Simulation summary

Formula, Space group, experiment, Functional, Paramagnetic DMFT band gap [eV], DMFT quasiparticle mass enhancement m*/mb, DMFT-calculated electronic heat capacity coefficient per f.u. [mJ/(mol K²)], Largest equal-time local moment along one axis in DMFT [μ_B], "max. long-lived local moment mz (DMFT, PM phase) [μ_B]"
cubic CoSe2, "Pa-3, cubic", "band gap 0 eV (a metal, no gap), Sommerfeld coefficient 18 mJ/(mol K²) (pyrite, single crystal)", "PBEsol+DMFT at 600 K with a fixed double counting, paramagnetic", 0.0, 2.5, 17.3, 1.52, 0.7